Calculated properties

tetragonal intermetallic Mg<sub>3</sub>Cu<sub>2</sub> (space group P4/mbm) by DFT-r2SCAN → volume-normalized absorption cross section of a small nanosphere in water (400–700 nm) 9.6 μm²/μm³, volume-normalized absorption cross section of a small nanosphere in water (700–1350 nm) 1.4 μm²/μm³
MgZnO2 (space group I-42d), holes by HSE06 + SOC → maximum power factor divided by relaxation time at room temperature 27 ×10¹⁰ W/(m K² s), maximum power factor divided by relaxation time at 600 K 55 ×10¹⁰ W/(m K² s), maximum power factor divided by relaxation time at 900 K 68 ×10¹⁰ W/(m K² s)
monoclinic Cd<sub>2</sub>Sn<sub>2</sub>SbP<sub>3</sub> (space group C2), cadmium-site lithium by DFT-HSE06 → acceptor ionization energy (-1/0) 0.03 eV, transition level ε(-1/0) measured down from the CBM 0.78 eV
MgZn7Se8 (space group F-43m), Li on Mg's site by r2SCAN with HSE06 band edges → acceptor ionization energy (-1/0) 0.13 eV, transition level ε(-1/0) measured down from the CBM 2.36 eV
monoclinic Rb<sub>3</sub>PuF<sub>7</sub> (rubidium plutonium fluoride) (space group Cm) by DFT-r2SCAN → E<sub>hull</sub> 0.0 meV per atom, cohesive energy per atom 4.51 eV atom⁻¹, crystallographic density D<sub>x</sub> 4.50 g cm⁻³, formation energy E<sub>f</sub> calculated with spin–orbit coupling (SOC) -3.463 eV atom⁻¹
tetragonal intermetallic Hf<sub>2</sub>TiAg (space group P4/mmm) by DFT-r2SCAN → width of the hyperbolic frequency range 0.00 eV, absorptive part ε<sub>2</sub> of the interband dielectric function averaged from 800 to 2500 nm 38
Y5Os2O12 (space group C2/m), 189Os Mössbauer spectrum by DFT-r2SCAN → isomer shift δ at the Os site referred to the iridium-189 source 0.29 mm/s
orthorhombic intermetallic SrAgSn (space group Imm2) by DFT-r2SCAN → Ag 4d orbital occupancy per atom 9.9, silver 4d band centre (filled states only, Fermi level at zero) -5.28 eV, Sn 5s orbital occupancy per atom 1.6, tin 5s band centre (filled states only, Fermi level at zero) -7.67 eV, Sn 5p orbital occupancy per atom 3.7, tin 5p band centre (filled states only, Fermi level at zero) -2.37 eV
orthorhombic copper silver sulfide (AgCuS) (space group Cmcm) by r2SCAN+rVV10 → magnetization M 0.00 μB/atom
(010) orthorhombic intermetallic Sr<sub>3</sub>Hg<sub>2</sub>Sn<sub>3</sub> surface (space group Cmcm) by DFT-r2SCAN → H<sub>2</sub> adsorption energy ΔE<sub>ads</sub> in the molecular state from r2SCAN -0.10 eV
orthorhombic CsCdPuCl<sub>6</sub> (cesium cadmium plutonium chloride) (space group Imma) by r2SCAN+U → calculated lowest direct bandgap 1.86 eV, calculated energy gap including spin-orbit interaction 1.74 eV
AgPdAuF6 (space group P42nm), (101) surface, ending in AgF over F, from the bulk band edges by DFT-r2SCAN → E<sub>vac</sub> − E<sub>VBM</sub> 7.54 eV
R3m MoS2(0001) on Cmce BaSiN2(010) by r2SCAN+rVV10 → work of interfacial separation 0.56 J m⁻², shortest interfacial contact distance 3.36 Å, interface dipole 2.76 eV
orthorhombic intermetallic CePt (space group Cmcm) by DFT-r2SCAN → L* value 72, a* coordinate in CIELAB color space 0.00, CIE 1976 b* coordinate -5, CIELAB chroma C* 5
Fm-3m NaCl(110) on Immm Na2PtO2(001) by r2SCAN+rVV10 with HSE06 band edges → VBO (NaCl − Na<sub>2</sub>PtO<sub>2</sub>) -3.47 eV, CBO (NaCl − Na<sub>2</sub>PtO<sub>2</sub>) 0.0282 eV
monoclinic MgPd<sub>3</sub>B (magnesium palladium boride) (space group C2) by DFT-r2SCAN → DOS(E<sub>F</sub>) 0.23 per eV per atom
cubic Ca<sub>2</sub>VH<sub>6</sub> (calcium vanadium hydride) (space group Fm-3m) by DFT-HSE06 → calculated lowest direct bandgap 3.01 eV
tetragonal Ac<sub>2</sub>Cu<sub>2</sub>O<sub>5</sub> (actinium copper oxide) (space group P4<sub>2</sub>/m) by r2SCAN+U → shear modulus 49 GPa, Young's modulus E 131 GPa
B20 cobalt monogermanide by DFT-r2SCAN → mean Co on-site force constant 149 N/m, mean Ge on-site force constant 173 N/m
Na2AgCr2O8 (space group P21/c) by r2SCAN+U → B<sub>0</sub> 25 GPa
orthorhombic tellurium(IV) oxide (TeO<sub>2</sub>) (space group Fdd2), at a pressure of 5 GPa by DFT-r2SCAN (remark: without LO-TO splitting) → highest Γ-point phonon frequency 758 cm-1; vs expt.: TeO2 (alpha-TeO2 tetragonal, P41212) at ambient pressure: highest zone-centre phonon 784 cm⁻¹ (single crystal, polarized Raman)
monoclinic Lu<sub>2</sub>CoGe<sub>2</sub> (lutetium cobalt germanide) (space group C2/m) by DFT-r2SCAN → B<sub>0</sub> 103 GPa
rhombohedral Pd<sub>3</sub>RhTe<sub>6</sub> (palladium rhodium telluride) (space group R3) by DFT-r2SCAN → ρ × λ (worst axis) 20.2 ×10⁻¹⁶ Ω m²
orthorhombic Hf<sub>3</sub>O<sub>3</sub>N<sub>2</sub> (space group Cmcm), nitrogen-site sulfur by r2SCAN with HSE06 band edges → zero-phonon line (ZPL) for hole capture at q = -1 3.20 eV, Franck–Condon shift for hole capture at charge -1 0.84 eV, average phonon energy ⟨ħω⟩ for hole trapping at a defect of charge -1 51 meV, HR factor S, lower limit (h⁺ capture, charge state -1) 16.5, free-to-bound emission peak (radiative hole capture, initial q = -1) 2.36 eV